Computed values

HfTa4Ir5 in P4/mmm | r2SCAN meta-GGA | volume-specific absorption cross-section σ_abs/V of a small sphere in H₂O (400–700 nm): 8.6 μm²/μm³ | volume-specific absorption cross-section σ_abs/V of a small sphere in H₂O (700–1350 nm): 8.8 μm²/μm³
calcium ferrite-type SrIn2O4, +1.6% biaxial strain in the (001) plane, other dimensions held | r2SCAN meta-GGA | low-frequency dielectric constant: 14.8; vs measured: unstrained SrIn2O4 (Pnma): static permittivity = 11.2 (polycrystal, infrared reflectivity)
Mg5Au in P4/mmm | MACE-MPA-0 (machine-learned potential) | bulk modulus B_0: 41 GPa
Sn5Te6 in C2/m, (131) surface plane, top layer Sn5Te6, then Sn5Te6 | r2SCAN+rVV10 | work function: 4.70 eV
SrSnIrO6 in P-31c | r2SCAN meta-GGA | ΔE_hull: 29 meV per atom | E_coh: 4.93 eV atom⁻¹ | theoretical density: 6.29 g/cm3 | heat of formation with spin-orbit effects included: -1.692 eV atom⁻¹
AlN, Ag migration by the interstitial mechanism, wurtzite, charge +1 | CCSD(T) embedded in RPA+ (remark: this method missed its lab check) | migration barrier in the (0 0 1) plane: 0.99 eV
Ca2Mg3Sn4 in Cmce | r2SCAN meta-GGA | V_zz(Ca): 0.50 ×10²¹ V/m² | Ca quadrupolar asymmetry parameter η_Q: 0.92 | Ca quadrupolar coupling magnitude: 0.496 MHz | highest Ca NQR frequency: 0.097 MHz
ScNb4Cu in P4/mmm | DFT (PBEsol) | lowest zone-center optical phonon frequency (negative if imaginary): 47.92 cm^-1
YNiZnSi2 in P4/nmm | r2SCAN meta-GGA | theoretical density: 5.68 g/cm3 | E_coh: 4.63 eV atom⁻¹ | electronic DOS g(E_F): 0.262 per eV per atom
K2Ba3Cu2Sb2S10 in C2/m, p-type transport | r2SCAN+SOC (remark: The undoped crystal's own electrons and holes change the coefficient by 10 μV/K or more up to 10¹⁸ per cm³ at 900 K, and the second set's often at heavier doping and lower temperature too. Those values hang on the gap, and on giving electrons and holes the same relaxation time. r2SCAN usually makes a gap too narrow) | largest ratio of power factor to scattering time at 300 K: 8.0 ×10¹⁰ W/(m K² s) | largest ratio of power factor to scattering time at 600 K: 10 ×10¹⁰ W/(m K² s) | largest ratio of power factor to scattering time at 900 K: 11 ×10¹⁰ W/(m K² s)
CuBiHfS4 in Imma | PET-OMat-S (machine-learned potential) | formation enthalpy: -0.83 eV atom⁻¹
Ca3AsCl3 in Pm-3m, As vacancy defect | r2SCAN+rVV10 with HSE06 band edges (remark: further charges may be stable) | full width at half maximum of the emission band at 300 K for electron capture at charge +2: 0.38 eV
Y2NiPdAs2 in Pmc21, +1.6% uniaxial strain along [010] | DFT-LDA | D(E) averaged from about 0.4 eV below to about 0.4 eV above E_F: 0.424 states/eV per atom
ZnTa2(P2O7)3 in P21/c | r2SCAN meta-GGA | P–O nearest-neighbor distance: 1.47 Å | Ta–O nearest-neighbor distance: 1.95 Å | Zn–O nearest-neighbor distance: 2.03 Å
LiDyO2 in Pnma | r2SCAN meta-GGA | formation enthalpy: -3.20 eV atom⁻¹
C10H32CuN2O14P4 in P-1 | r2SCAN+rVV10 | ΔE_hull: 82 meV per atom | E_coh: 4.30 eV atom⁻¹ | theoretical density: 1.85 g/cm3